Q: What does DFT-HSE06 give for Rb3Ca2PaSe6 (#12)?
A: The computed lowest direct bandgap is 3.07 eV, the computed energy gap including spin-orbit interaction is 2.90 eV and the computed smallest direct gap including spin–orbit coupling (SOC) is 2.93 eV.

Task: estimate the DFT-HSE06 result for CsBaSb (#129).
Answer: computed lowest direct bandgap 1.58 eV and computed energy gap including spin-orbit interaction 1.47 eV

Q: What does r2SCAN+rVV10 give for Sn4SeBr6 (#8)?
A: The computed lowest direct bandgap is 2.03 eV and the computed energy gap including spin-orbit interaction is 1.91 eV.

Task: estimate the DFT-r2SCAN result for RbMnScS3 (Cmcm).
Answer: computed lowest direct bandgap 1.77 eV

Task: estimate the r2SCAN+rVV10 result for Rb2NaIn3Te6 (Ibam).
Answer: computed lowest direct bandgap 1.39 eV

Q: What does DFT-HSE06 give for ordered CdTe0.75S0.25 (#31)?
A: The computed lowest direct bandgap is 1.64 eV, the computed energy gap including spin-orbit interaction is 1.42 eV and the computed smallest direct gap including spin–orbit coupling (SOC) is 1.42 eV.

Q: What does DFT-HSE06 give for Li7Sr2CuN4 (Imm2)?
A: The computed lowest direct bandgap is 1.56 eV and the computed energy gap including spin-orbit interaction is 1.39 eV.

Q: What does DFT-HSE06 give for Mn2HfWO8 (#65)?
A: The computed lowest direct bandgap is 2.68 eV and the computed energy gap including spin-orbit interaction is 2.67 eV.

Task: estimate the DFT-HSE06 result for AlF3 (#182).
Answer: computed lowest direct bandgap 10.55 eV
Experimentally, AlF3 (R-3c) has a band gap of 11.0 eV (approximate value).

Task: estimate the DFT-r2SCAN result for GeTa3(PO4)6 (#146).
Answer: computed lowest direct bandgap 0.19 eV and computed energy gap including spin-orbit interaction 0.14 eV

Q: What does DFT-HSE06 give for GaVO4 (#82)?
A: The computed lowest direct bandgap is 5.27 eV and the computed energy gap including spin-orbit interaction is 5.01 eV.

Task: estimate the DFT-HSE06 result for MgSb4Se7 (#12).
Answer: computed lowest direct bandgap 0.73 eV, computed energy gap including spin-orbit interaction 0.58 eV and computed smallest direct gap including spin–orbit coupling (SOC) 0.58 eV

Q: What does DFT-HSE06 give for Fr3Pb2F7 (#139)?
A: The computed lowest direct bandgap is 4.25 eV, the computed energy gap including spin-orbit interaction is 3.33 eV and the computed smallest direct gap including spin–orbit coupling (SOC) is 3.33 eV.

Task: estimate the DFT-HSE06 result for Cs3ErO3 (#12) (remark: 4f levels left out).
Answer: computed lowest direct bandgap 3.72 eV and computed energy gap including spin-orbit interaction 3.70 eV

Task: estimate the mBJ result for BiO(IO3) (Pca21) (on the r2SCAN+rVV10 structure).
Answer: computed lowest direct bandgap 3.61 eV

Q: What does r2SCAN+rVV10 give for Na2TlInSe4 (I-4)?
A: The computed lowest direct bandgap is 1.37 eV and the computed energy gap including spin-orbit interaction is 1.33 eV.

Task: estimate the r2SCAN+U+rVV10 result for TiVI6 (P-31m).
Answer: computed lowest direct bandgap 0.99 eV and computed energy gap including spin-orbit interaction 0.86 eV

Task: estimate the PBE0 result for Tl2TeBr6 (#128) (using the r2SCAN-rVV10 relaxed structure).
Answer: computed lowest direct bandgap 3.50 eV
Experimentally, it has an optical gap of 2.06 eV (optical).

Task: estimate the DFT-HSE06 result for MgMnTe2 (#115).
Answer: computed lowest direct bandgap 3.25 eV

Q: What does DFT-HSE06 give for C18H16S2 (#2)?
A: The computed lowest direct bandgap is 2.43 eV and the computed energy gap including spin-orbit interaction is 2.41 eV.

Task: estimate the DFT-HSE06 result for HgC4N3H5Cl2 (#11).
Answer: computed lowest direct bandgap 3.81 eV, computed energy gap including spin-orbit interaction 3.74 eV and computed smallest direct gap including spin–orbit coupling (SOC) 3.80 eV

Task: estimate the DFT-PBEsol result for Bi2O2Se (#139).
Answer: computed lowest direct bandgap 1.44 eV

Task: estimate the DFT-HSE06 result for RbNbO(P2O7) (#14).
Answer: computed lowest direct bandgap 5.13 eV and computed energy gap including spin-orbit interaction 5.13 eV

Q: What does DFT-HSE06 give for HgPoI (#12)?
A: The computed lowest direct bandgap is 1.02 eV, the computed energy gap including spin-orbit interaction is 0.58 eV and the computed smallest direct gap including spin–orbit coupling (SOC) is 0.81 eV.